Simulation summary

K3PaPu2S6 in C2/m
functional: r²SCAN+rVV10
g(E_F): 0.61 per eV per atom

ZnNb2Se4 in C2/m
functional: r2SCAN
elastic tensor component C11: 122 GPa
elastic tensor component C12: 46.0 GPa
elastic tensor component C13: 51.6 GPa
elastic tensor component C22: 148 GPa
elastic tensor component C23: 61.2 GPa
elastic tensor component C33: 144 GPa

Lu6Ge4O17 in P2/c, O vacancy, 2e site, x = 0, y = 0.53, z = 0.25, in the growth limit that most favours the defect
functional: r²SCAN with HSE06 band edges
remark: further charges may be stable
formation energy at the VBM for charge state +2: -3.72 eV
formation energy at the VBM for charge state +1: -0.86 eV
formation energy at the VBM for charge state 0: 0.36 eV

AlGaN2(100) [wurtzite (11-20)] with a Bi4Se3(0001) overlayer
functional: r²SCAN+rVV10
shortest film–substrate distance: 2.65 Å
dipole potential step across the interface: -0.45 eV

BaNi2SiO6 in P1
functional: r²SCAN+U
total magnetic moment per atom: 0.0 μ_B/atom

MoAl3 in C2/m
functional: r²SCAN+SOC
remark: The undoped crystal's own electrons and holes change the coefficient by 10 μV/K or more up to 10²⁰ per cm³ at 300 K, up to 10²¹ at 600 K and up to 10²¹ at 900 K, and the second set's often at heavier doping and lower temperature too. Those values, of which some even have their sign reversed, hang on the overlap, and on giving electrons and holes the same relaxation time. HSE06 gives these bands a gap of 0.09 eV
intrinsic conductivity per unit relaxation time (σ/τ) along the best-conducting principal axis at T = 300 K: 5.2 ×10¹⁸ per Ω m s
intrinsic conductivity per unit relaxation time (σ/τ) along the best-conducting principal axis at T = 600 K: 9.3 ×10¹⁸ per Ω m s
intrinsic conductivity per unit relaxation time (σ/τ) along the best-conducting principal axis at T = 900 K: 14 ×10¹⁸ per Ω m s
σ/τ (no doping, second principal direction, T = 300 K): 3.9 ×10¹⁸ per Ω m s
σ/τ (no doping, second principal direction, T = 600 K): 7.3 ×10¹⁸ per Ω m s
σ/τ (no doping, second principal direction, T = 900 K): 12 ×10¹⁸ per Ω m s

MgZnPdO4 in Imma, at 300 K
functional: r2SCAN
wavenumber below which vibrational modes carry 50% of the heat current: 68 1/cm
wavenumber below which vibrational modes carry 90% of the heat current: 198 1/cm

TiRuIrPt in Pmmm
functional: r2SCAN
shear elastic modulus: 167 GPa
modulus of elasticity: 419 GPa
Poisson coefficient: 0.26
D_calc: 15.5 g/cc
hydrostatic bulk modulus: 287 GPa
universal anisotropy index (5G_V/G_R + K_V/K_R − 6): 0.52

B1 MgO, pair made of Mg-site Al and Mg-site Li
functional: HSE06
E_bind (> 0 is attractive) for (Al(Mg)–Li(Mg))^{+} from Al(Mg)^{+} + Li(Mg)^{0}: 0.12 eV
E_bind (> 0 is attractive) for (Al(Mg)–Li(Mg))^{0} from Al(Mg)^{+} + Li(Mg)^{-}: 0.43 eV

chalcopyrite CuAlS2 in I-42d, -3% biaxial strain in the (110) plane
functional: HISS
theoretical minimum direct energy gap: 3.388 eV
E_strain: 16.93 meV per atom
avg. in-plane stress (+ = tension): -4.943 GPa
measured: unstrained CuAlS2 (I-42d): band gap = 3.49 eV (300 K, optical)

Rh2FeAl in I4/mmm
functional: r2SCAN
volume per atom: 13 Å³/atom

Cs2Bi(CO3)2 in C2/m
functional: HSE06
theoretical VBM–CBM gap: 2.1 eV

SO2 in P42/mbc
functional: CHGNet 0.3.0+D3(BJ) (machine-learned potential)
remark: without LO-TO splitting
highest optical phonon frequency at Γ: 1102 1/cm
measured: SO2 (Aea2): highest zone-centre phonon = 1322 cm⁻¹ (infrared absorption)

B0.969Ga0.031N in F-43m, random alloy
functional: r2SCAN
volume per atom: 6 Å³/atom

SrAgPdF6 in P-31c
functional: r2SCAN
remark: has imaginary modes
largest imaginary phonon frequency: -268 1/cm

Cd2Zn2SeTe3 in Cm
functional: r2SCAN
frequency of the lowest Γ-point optical mode (negative values denote imaginary frequencies): 32.38 1/cm